DFT results

formula; symmetry; system; functional; remark; result; experimental value
monolayer SnSe on Cu(110); -; -; r2SCAN+rVV10; the sheet didn't stay whole; "unrelaxed work of adhesion 1.48 J/m^2; vertical separation dz at the interface 1.96 angstrom; contact work function 4.46 eV; vacuum level (VL) shift due to the added sheet -0.434 eV"; -
monoclinic PuU₂K₃S₆; No. 12; -; r2SCAN+rVV10; -; "distance to the convex hull 0.0 meV per atom; crystal binding energy relative to isolated atoms 4.93 eV/atom; theoretical density 5.30 g/cm3; DFT+SOC formation energy -1.828 eV/atom"; -
hexagonal gadolinium scandium oxide; No. 194; -; r²SCAN; -; "electric field gradient Vzz at Gd 24.8 ×10²¹ V/m²; EFG asymmetry parameter η at the Gd site 0.00; magnitude of e²qQ/h at the Gd site 762 MHz; position of the highest-frequency peak in the gadolinium NQR spectrum 381 MHz; electric field gradient Vzz at Sc -6.78 ×10²¹ V/m²; EFG asymmetry parameter η at the Sc site 0.00"; -
tetragonal BiRu₄Ti₂Sc(110) slab; No. 139; -; RPBE; -; non-dissociative N₂ adsorption energy with the RPBE functional -1.02 eV; -
alpha′-V₂NaO₅; -; -; r²SCAN; -; "maximum atomic magnetic moment μ_max 0.36 μB; Js 0.00 T; energy advantage of parallel spin alignment over the best alternative arrangement -12 meV per magnetic atom"; -
rhombohedral GaZnPS; No. 160; -; AMSET without the carriers' screening of phonons (r2SCAN's bands fitted to HSE06's, with spin-orbit coupling); -; "μp at 600 K from AMSET 33 cm²/Vs; AMSET power factor S²σ at optimal hole doping at 600 K 16.8 μW/(cm K²); AMSET thermopower at 600 K for 10¹⁹ cm⁻³ hole doping 393 μV K⁻¹; dimensionless figure of merit at 600 K, optimized over hole concentration, for an assumed phonon thermal conductivity 0.64; hole drift mobility along the second-best axis at T = 600 K from AMSET 46 cm²/Vs; inverse hole lifetime due to polar phonons in the impurity-free crystal at 600 K 90.6 per ps"; -
cubic Sn₂Ca₆NF; No. 225; -; GW (G₀W₀@r2SCAN); -; calculated band gap 0.88 eV; -
monoclinic Bi₆Y₅La; No. 12; -; GGA-PBEsol; -; average DOS within approximately ±0.4 eV of the Fermi level 0.179 states/eV per atom; -
LiLa3MgO6; R-3c; -; HSE; -; calculated band gap 5.28 eV; -
orthorhombic Pd₂Sm₃Ge₃(010) slab; No. 63; -; r²SCAN; -; surface formation energy 0.94 J/m^2; -
BaMnRhO6; P312; -; r²SCAN; may be too low, without LO-TO splitting; maximum phonon frequency 674 cm-1; -
monoclinic Au₂Ag₅Pd; No. 8; -; r²SCAN; -; "imaginary part of the interband dielectric function at 3 eV 6.3; imaginary part of the interband dielectric function at 5 eV 4.1"; -
monoclinic Zr₃Hf₂C₅; No. 12; nitrogen atom occupying a carbon lattice site (next to 4 Hf and 2 Zr), 1 in every 15 substituted; r²SCAN; -; "length of lattice vector a 10.97 angstrom; cell length b 3.307 angstrom; c 8.101 angstrom; ⟨dNN⟩ (dopant site, 6-fold coordination) 2.341 angstrom; volumetric strain based on volume per atom -0.441 %"; -
KF (100)/t-HfO₂ (001) junction, lattice match 3; -; -; r2SCAN+rVV10 with HSE06 band edges; -; "hole barrier from the film into the substrate 0.00128 eV; electron barrier from the substrate into the film 2.10 eV"; -
cubic Fe₄TaHf; No. 216; niobium atom occupying a tantalum lattice site, doped with 12.5% niobium; r2SCAN+rVV10; -; "average DOS within approximately ±0.4 eV of the Fermi level 0.704 states/eV per atom; spin polarization near EF 1.90 %; total magnetic moment per cell 59.1 μB; largest on-site spin moment 2.381 μB"; -
orthorhombic silver aluminium oxide; -; iridium atom occupying a silver lattice site, 1 in every 8 substituted; r²SCAN; -; "calculated widest gap in the density of states around EF 0.857 eV; calculated highest occupied to lowest unoccupied eigenvalue gap 0.857 eV"; undoped AgAlO2 (Pna21): band gap = 2.83 eV
orthorhombic Pt₂Sr₇Na₃; No. 65; -; r²SCAN; -; "C_abs/V of a small sphere in water (400–700 nm) 67 μm²/μm³; C_abs/V of a small sphere in water (700–1350 nm) 7.7 μm²/μm³"; -
monoclinic RhNiTe₄; No. 12; -; r2SCAN+rVV10; -; "electric field gradient Vzz at Ni -1.13 ×10²¹ V/m²; EFG asymmetry parameter η at the Ni site 0.89; magnitude of e²qQ/h at the Ni site 4.43 MHz; position of the highest-frequency peak in the nickel NQR spectrum 2.49 MHz; electric field gradient Vzz at Rh 3.00 ×10²¹ V/m²; EFG asymmetry parameter η at the Rh site 0.66"; -
RbNaZn2P2; P-3m1; -; r2SCAN shifted to the HSE06 gap; -; "calculated E_onset − Eg 0.07 eV; photon energy hν at the 10 per micron onset of direct absorption 2.59 eV; optical absorption coefficient for vertical transitions at a wavelength of 589 nm 2.3 per μm; ideal solar conversion efficiency of a 0.5 micron thick PV cell without phonon-assisted absorption 26.1 %"; -
orthorhombic InPt₂Sc; No. 63; -; DFT-LDA; -; mean atomic volume 16.8 Å^3/atom; -
tetragonal MoVAlO₆; No. 102; -; r2SCAN+U and HSE06; -; "highest thickness-shear piezoelectric coupling K² 0.1 %; maximum e31,f of a clamped film 0.23 C/m²; highest piezoelectric harvester figure of merit 0.11 GPa"; -
Sb₂Te₃ monolayer in contact with NbC (100); -; -; r2SCAN+rVV10; the sheet didn't stay whole; "unrelaxed work of adhesion 0.663 J/m^2; vertical separation dz at the interface 2.989 angstrom; contact work function 3.763 eV; vacuum level (VL) shift due to the added sheet 0.389 eV"; -
tetragonal In₂SbAs(112) slab; No. 115; -; r2SCAN+rVV10; -; surface ionisation energy 4.87 eV; -
CaSnP4O12; C2/c; -; r²SCAN; -; "electron DOS mass mde 5.2 m0; conduction-band effective DOS at 300 K 2.9e+20 cm⁻³; energy distance from the lowest conduction band to the next 0.00 eV; valence-band hole effective mass 3.1 m0; density-of-states mass md* for holes 5.4 m0; effective density of states in the valence band at 300 K 3.1e+20 cm⁻³"; -